Computed values

Compound, Space group, System, measured, Method, Volume [Å³ per atom]
ZnMg3Na4As4, "I-42m, #121", -, -, LDA, 21.0
V5O6, "C2/m, #12", -, -, r²SCAN, 10.0
cubic gallium antimonide, -, +1.5% biaxial strain in the (110) plane, -, GGA-PBEsol, 29.1
Na2W2O7, Cmce, -, volume = 14.36 Å³/atom (diffraction), r²SCAN, 14.3